Computed values

| Compound | Space group | Case | Theory | Volume per atom [Å³/atom] | measured |
|---|---|---|---|---|---|
| Tl2CaS2 | R-3m, no. 166 | - | rev-vdW-DF2 | 27.8 | - |
| Mo2Re2S5TeSe2 | Pm | - | HSE06+D3(BJ) | 17.7 | - |
| Ba2ZnO2Cl2 | C2/m, no. 12 | - | SCAN+rVV10 | 22.7 | - |
| fcc palladium | - | (111) biaxial strain, ε = +0.75% | LAK | 16.5 | unstrained Pd (Fm-3m): volume = 14.75 Å³/atom (diffraction) |